| Compound | Space group | System | Method | Remark | WF [eV] | measured |
|---|---|---|---|---|---|---|
| InSc4N3(10-11) | P6_3/mmc, #194 | outermost layer Sc, subsurface N (out of ScN), In, Sc, Sc, Sc, N, N, ScN, Sc, In, N and Sc | r2SCAN meta-GGA | - | 3.01 | - |
| Al2Cu5Si(100) | I4/mmm, #139 | 7.5 Å thick film | DFT-LDA | doubtful: the cells may differ in a second way, such as a distortion that only some of them made, so their differences needn't come from the stated change | 4.56 | - |
| L12 TiPd3 | Pm-3m | (111) surface, ending in TiPd3 over TiPd3 | r2SCAN meta-GGA | - | 4.96 | - |
| La9Al3O2 | P-3m1 | (10-10) surface, ending in 2 La over LaAlO, 2 La and LaAlO | r2SCAN meta-GGA | - | 2.75 | - |
| AlMnCr(101) | I4mm, #107 | outermost layer Cr, subsurface Al | r2SCAN meta-GGA | - | 3.92 | - |
| Ni9BaP5(10-11) | P6_3/mmc, #194 | outermost layer 2 Ni, subsurface 2 P | r2SCAN meta-GGA | - | 4.17 | - |
| Ba2C6F3(0001) | P-3m1, #164 | - | r2SCAN meta-GGA | - | 2.14 | - |
| Heusler InNi2Mg(100) | - | outermost layer 2 Ni, subsurface MgIn | r2SCAN meta-GGA | - | 4.46 | - |
| Pd2YGe(010) | Pnma, #62 | outermost layer a half layer of Pd, subsurface Pd | r2SCAN meta-GGA | - | 4.16 | - |
| AuCu3-type YSn3 | Pm-3m | (110) surface, ending in 2 Sn over YSn | r2SCAN meta-GGA | - | 4.25 | - |
| NbRuCu | I4mm | (110) surface, 11.4 Å film | HSE06 hybrid DFT | - | 4.57 | - |
| HfCu4Si2 | P42/mnm | (001) surface | r2SCAN meta-GGA | - | 4.69 | - |
| Nb2Ti2ZrN5(110) | I4mm, #107 | 8.7 Å thick film | DFT (PBEsol) | - | 2.76 | - |
| lacunar spinel Ta4GaSe8(111) | - | outermost layer Ga, subsurface Se | r2SCAN meta-GGA | - | 4.89 | - |
| Pd2GdSi2(102) | I4/mmm, #139 | - | r2SCAN meta-GGA | - | 3.71 | - |
| BaPd3Au2 | P6/mmm | (10-11) surface | r2SCAN meta-GGA | - | 4.20 | - |
| GaPtPdSc(110) | F-43m, #216 | outermost layer GaPtPdSc, subsurface GaPtPdSc | r2SCAN meta-GGA | - | 4.07 | - |
| 6H-BaRuO3 | P63/mmc | (0001) surface | r2SCAN meta-GGA | - | 4.02 | - |
| Pd4BH3 | Pbam | (010) surface | r2SCAN meta-GGA | - | 5.13 | - |
| ScZrP2 | R-3m | (11-20) surface, 9.2 Å film | OFR2 | - | 3.75 | - |
| ZrAuGa | - | (11-20) film, about 9 Å thick, with Zn for the outermost Au | DFT-LDA | - | 4.30 | - |
| LaSb | P4/mmm | (110) surface, 8.8 Å film | r2SCAN meta-GGA | - | 3.41 | - |
| ZrNiIr | P63/mmc | (11-20) surface, no spin | r2SCAN meta-GGA | - | 4.26 | - |
| Ga2CaSr2Ge2(010) | Immm, #71 | 6.9 Å thick film | r2SCAN-L | - | 3.38 | - |
| Nb7BaO9(001) | P4/mmm, #123 | outermost layer BaO, subsurface 2 O | r2SCAN meta-GGA | - | 1.13 | - |
| Cu3Au-type Pt3Ti(110) | - | outermost layer a half layer of TiPt, subsurface 2 Pt | r2SCAN meta-GGA | - | 4.74 | Pt3Ti (Pm-3m): work function = 5.02 eV (single crystal, (111) face, ultraviolet photoelectron spectroscopy) |
| CdPt2Ca2(011) | Immm, #71 | outermost layer Pt, subsurface Ca | r2SCAN meta-GGA | - | 3.20 | - |
| WMoFeB2 | Imm2 | (001) surface, ending in FeB2 over W | r2SCAN meta-GGA | - | 4.58 | - |
| Ag2PdCa3(103) | P4/mmm, #123 | outermost layer Ag2PdCa3, subsurface Ag2PdCa3 | r2SCAN meta-GGA | - | 2.86 | - |
| Al2Mo2Ti(100) | P4/mbm, #127 | 13.5 Å thick film | r2SCAN+SOC | - | 4.21 | - |
| Al4NiPtRu2(110) | P4/mmm, #123 | 10.6 Å thick film | DFT (PBEsol) | - | 4.94 | - |
| PtMgGe(112) | Pnma, #62 | - | r2SCAN meta-GGA | - | 4.29 | - |